Computed values

hexagonal Ce2O3(0001) (thickness t = 11.9 Å) was studied in DFT-PBEsol, where its spin polarisation near the Fermi level equals 97.06 % and its largest spin moment on one atom equals 0.913 μB.
Within DFT (r2SCAN), Mn10Fe10B19 (#1) is found to have a density of 6.70 g/cm³, an energy above competing phases of 30 meV/atom, a cohesive energy of 5.40 eV/atom and a states at Fermi level of 0.42 per eV per atom.
Within DFT-PBEsol, MgZnGe2O6 (R3) (-0.8% uniaxial strain along [11-20]) is found to have a lattice constant c of 13.86 Å, a density of 5.572 g/cm³, a mean distance to the nearest neighbour of 1.905 Å, a shortest distance from Ge to its first shell of neighbours of 1.868 Å, a longest distance from Ge to its first shell of neighbours of 1.968 Å and a mean transverse strain of 0.233 %.
B2 ScCu (#221) was studied in PET-OMAD-S (machine-learned potential), where its shear modulus (Hill average) equals 40.73 GPa, its Young's modulus (Hill average) equals 106.2 GPa, its elastic constant C11 equals 126.0 GPa, its elastic constant C12 equals 72.51 GPa, its elastic constant C44 equals 53.98 GPa and its Poisson's ratio (Hill average) equals 0.304.
KTlWO4 (#19) was studied in r2SCAN+rVV10, where its energy of formation equals -2.1 eV per atom.
(C2H2N4)(Cl2) (#2) was studied in r2SCAN+D4, where its density equals 1.77 g/cm³ and its energy above competing phases equals 552 meV/atom.
Cs2NaRhCl6 (#225) was studied in the Bethe-Salpeter equation (on r2SCAN's bands), where its binding energy of the lowest singlet exciton by the Bethe-Salpeter equation equals 2.059 eV and its height of the lowest singlet exciton above the lowest triplet equals 416.5 meV.
epsilon-ZrH2 (#139) (under an applied pressure of 16 GPa) was studied in DFT-PBE, where its volume equals 8 Å³ per atom. Measurements on ZrH2 (I4/mmm) at ambient pressure find a volume of 9.09 Å³/atom (diffraction).
rhombohedral KNbO3 (#160) (-0.75% isotropic strain within the (0001) plane) was studied in DFT-PBE, where its volume equals 13 Å³ per atom. Experimentally, unstrained KNbO3 (P4mm) has a volume of 12.98 Å³/atom (diffraction).
K3In2As3 (Cmce) was studied in r2SCAN+rVV10, where its net moment equals 0.0 μB per atom.
Within DFT (r2SCAN), CsAg2F5 (#65) is found to have a density of 5.41 g/cm³, an energy above competing phases of 24 meV/atom and a cohesive energy of 3.13 eV/atom.
LiBaAs (#187) (under an applied pressure of 1 GPa) was studied in LDA (VWN), where its hole mass (harmonic mean over directions) equals 0.132 m_e.